PBE run on titanium trichloride (TiCl3) (space group Pnnm) finished: V/N = 24 Å3/atom [measured: TiCl3 (R-3): volume = 24.04 Å³/atom (diffraction)]
PBEsol run on Al-Co-Ag compound AlCo2Ag (space group P4/mmm) finished: V/N = 13 Å3/atom
r2SCAN+D4 run on H5IO3 (space group Pna21) finished: V/N = 14 Å3/atom
PET-OMAD-S+D3(BJ) (machine-learned potential) run on zinc-blende GaP (space group F-43m), -0.5% biaxial strain in the (001) plane finished: V/N = 19 Å3/atom [measured: unstrained GaP (F-43m): volume = 20.24 Å³/atom (diffraction)]